Computed values

DFT-r2SCAN gives La3Mg2Pd3In in No. 38 an energy of formation of -0.74 eV/atom.
r2SCAN+rVV10 gives Pu3SeBr7 in No. 156 an energy of formation of -1.86 eV/atom.
r2SCAN+rVV10 gives ordered SrMg1.5Hg0.5Bi2 in No. 12 an energy of formation of -0.64 eV/atom.
rVV10 gives AgIO3 in No. 29 an energy of formation of -0.41 eV/atom. In experiments on AgIO3 (Pca21), the formation enthalpy is -171 kJ/mol, or -0.355 eV per atom (at 298 K, from a thermochemical table).
DFT-r2SCAN gives Ca8CuNi3 in No. 6 an energy of formation of -0.08 eV/atom.
DFT-r2SCAN gives La2MgO4 in Cmce an energy of formation of -3.44 eV/atom.
rVV10 predicts that ScPt2Ga4 in No. 166 has an energy of formation of -0.68 eV/atom.
DFT-r2SCAN predicts that Co5AlSi2 in No. 71 has an energy of formation of -0.35 eV/atom.
r2SCAN+U gives BeNiO2 in No. 43 an energy of formation of -1.97 eV/atom.
DFT-r2SCAN predicts that SrAu9Al3 in No. 12 has an energy of formation of -0.43 eV/atom.
PET-OMat-S (machine-learned potential) predicts that SrCaPt2Zn in No. 44 has an energy of formation of -0.83 eV/atom.
r2SCAN+rVV10 gives VWSe4 in P-6m2 an energy of formation of -0.73 eV/atom.